| compound | symmetry | case | functional | remark | result | expt. |
|---|---|---|---|---|---|---|
| SSe2Te3Y6 | No. 12 | - | r2SCAN+rVV10 | - | Y-4d N(EF) per eV per Y atom 0.51; Te-5s N(EF) per eV per Te atom 0.005; Te-5p N(EF) per eV per Te atom 0.058; Se-4p N(EF) per eV per Se atom 0.029; S-3p N(EF) per eV per S atom 0.023 | - |
| CuPtZn3 | No. 15 | - | r²SCAN | - | average DOS within approximately ±0.4 eV of the Fermi level 0.277 states/eV per atom | - |
| cubic MnO4Ti2(111) slab | - | - | r²SCAN | - | surface formation energy 1.30 J/m² | - |
| F8PoRa2 | No. 44 | - | r2SCAN shifted to the HSE06 gap | - | real part of the refractive index for E ∥ a at 589 nm 1.71; refractive index along the b axis at 589 nm 1.73; refractive index nc at 589 nm 1.67 | - |
| IrLaO5 | No. 2 | - | HSE | - | electronic dielectric constant 6.72; refraction index 2.59; n_max − n_min 0.350; electronic zero-frequency reflectivity R(0) 0.196; electronic polarizability 16.2 Å³ per formula unit | - |
| AsBiF8 | No. 11 | - | r2SCAN+rVV10 | - | number of 6s electrons per bismuth atom in filled states 1.9; occupied Bi 6s band centre relative to the VBM -6.71 eV; number of 6p electrons per bismuth atom in filled states 0.9; occupied Bi 6p band centre relative to the VBM -3.50 eV; number of 4s electrons per arsenic atom in filled states 0.6; occupied As 4s band centre relative to the VBM -9.49 eV | - |
| As2Pd4Zr | No. 136 | - | r²SCAN | - | average Bader charge of Zr 1.71 e; average Bader charge of Pd -0.28 e; average Bader charge of As -0.30 e | - |
| Pt7Ta | No. 12 | - | r²SCAN | metallic, and in good metals electrons carry most of the heat | Pugh's ratio B/G 2.94; speed of sound (longitudinal) 4.38 km s⁻¹; shear sound velocity 2.12 km s⁻¹; mean sound velocity vm 2.38 km s⁻¹; Debye temperature θD 285 K; κL,min 0.77 W m-1 K-1 | - |
| Br6KRb5 | No. 8 | - | GGA-PBEsol | - | orientationally averaged electronic relative permittivity εr,∞ 2.598; n_avg (long-wavelength limit, mean over directions) 1.612 | - |
| Co3YZn2 | No. 191 | - | r²SCAN | - | saturation magnetization 0.54 T; Fermi-level spin polarization -3 % | - |
| CHf2N2Zr | No. 156 | - | GGA-PBEsol | - | wavenumber of the lowest-lying optical phonon at the Brillouin zone centre (negative if imaginary) 103.8 1/cm | - |
| tetragonal molybdenum monoboride | - | - | vdW-DF3-opt1 | - | volume per atom 10.2 Å3/atom | volume 10.23 Å³/atom (diffraction) |
| InN2Zr3 | No. 194 | - | phonons alone in r2SCAN, at 300 K | - | electron λ_mfp (300 K, r2SCAN, any SOC correction applied) 2.9 nm; intrinsic (phonon-limited) resistivity ρe-ph at T = 300 K (r²SCAN plus SOC correction, if any) 89.78 μΩ cm | - |
| Fe3IrPt4 | No. 51 | - | r2SCAN with spin–orbit coupling | - | magnetization due to electron spin 1.15 T | - |
| NaZn13-type Cu13La | - | - | r²SCAN | - | absorption cross section per unit volume of a small sphere in water from 400 to 700 nm 19 μm²/μm³; absorption cross section per unit volume of a small sphere in water from 700 to 1350 nm 3.1 μm²/μm³ | - |
| BNi4Y | No. 191 | - | LDA | - | average DOS within approximately ±0.4 eV of the Fermi level 0.580 states/eV per atom | - |
| Ag2FeI4 | No. 121 | - | r2SCAN+U+rVV10 | - | hull distance 30 meV atom⁻¹; volumetric mass density 5.18 g cm⁻³; formation energy E_f calculated with spin–orbit coupling (SOC) -0.292 eV per atom | - |
| LaGa0.125Cu0.875O3 | No. 167 | disordered solid solution | HSE | - | calculated E_gap 1.68 eV | - |
| Cr2Nb3O10 | No. 136 | - | r2SCAN+U | the magnetic order is undecided | site magnetic moment (max.) 2.47 Bohr magnetons; saturation magnetization 0.49 T; energy by which FM order is favored over the best competing order -1 meV per magnetic atom | - |
| jimboite (manganese orthoborate) | - | - | r2SCAN+U | - | asymptotic Curie temperature -106 K | Curie-Weiss temperature -185 K (kotoite, polycrystal, magnetic susceptibility) |
| HfIrRh | No. 194 | - | r²SCAN | - | average Bader charge of Hf 1.81 e; average Bader charge of Rh -0.85 e; average Bader charge of Ir -0.96 e | - |
| ordered Ti3Mo0.5W1.5Al | No. 107 | - | r2SCAN+SOC | - | average DOS within approximately ±0.4 eV of the Fermi level 0.936 states/eV per atom; ΔH_mix relative to Ti3Mo2Al (P4/mmm) and Ti3W2Al (P4/mmm) 0.936 meV atom⁻¹ | - |
| trigonal SiO2 (10-10)/ZnSe (110) interface | - | - | r2SCAN+rVV10 | - | shortest distance across the interface 1.83 Å | - |
| Ba2In2Sr3 | No. 12 | - | r²SCAN | - | plasma frequency 1.15 eV; square root of the mean-square Fermi velocity 2.31 ×10⁵ m/s; product of resistivity and mean free path 95.7 ×10⁻¹⁶ Ω m²; smallest intraband plasma frequency 1.02 eV; ωp,max 1.23 eV; figure of merit ρλ along the optimal transport axis 83.3 ×10⁻¹⁶ Ω m² | - |